DFT results

Crystal & Symmetry & Case & Theory & Volume [Å³/atom] & measured \\
\hline
CsBe4As3 & P4/mmm & - & DFT-r2SCAN & 19 & - \\
orthorhombic BiLiRb$_{2}$ & Cmcm & +2% biaxial strain parallel to (001) & DFT-PBEsol & 41 & - \\
tetragonal Tl$_{2}$ZnSiSe$_{4}$ & I-42m & - & DFT-HSE06 & 27 & - \\
triclinic RbCoSe$_{2}$O$_{8}$ & P-1 & - & r2SCAN+U & 15 & - \\
CsCl-type AlIr & - & - & MS1 & 13 & - \\
trigonal Ni$_{4}$Ba$_{9}$Na$_{2}$O$_{18}$ & P321 & - & DFT-r2SCAN & 15 & - \\
triclinic C$_{7}$H$_{5}$Br$_{2}$NO$_{2}$ & P-1 & under 2 GPa & rVV10 & 11 & C7H5Br2NO2 (P-1) at ambient pressure: volume 12.35 Å³/atom (293 K, diffraction) \\
tetragonal SnAuNi & I4/mmm & - & HSE12s & 17 & - \\
trigonal RhLiNa$_{2}$H$_{6}$ & P-3m1 & - & DFT-HSE06 & 12 & - \\
monoclinic Co$_{2}$SiGe & Cm & [001] axis strained uniaxially by +0.8% & MACE-MPA-0 (machine-learned potential) & 13 & - \\
tetragonal Rh$_{2}$NiO$_{4}$ & I4$_{1}$md & - & r2SCAN+U & 11 & - \\
LiNbO3-type TaLiO$_{3}$ & - & [0001] axis strained uniaxially by -1.5% & PET-OMat-S (machine-learned potential) & 11 & unstrained TaLiO3 (R3c): volume 10.56 Å³/atom (diffraction) \\
Sr$_{1.5}$Ba$_{0.5}$Ti$_{6}$O$_{13}$ & C2/m & randomly mixed alloy & r2SCAN+U & 12 & - \\
rhombohedral B$_{7}$N$_{5}$P$_{2}$ & R3m & - & DFT-r2SCAN & 7 & - \\
TaO & R-3m & at 8 GPa & DFT-r2SCAN & 11 & TaO (Fm-3m) at ambient pressure: volume 10.81 Å³/atom (diffraction) \\
hexagonal BiInO$_{2}$ & P6$_{3}$/mmc & - & DFT-PBEsol & 17 & - \\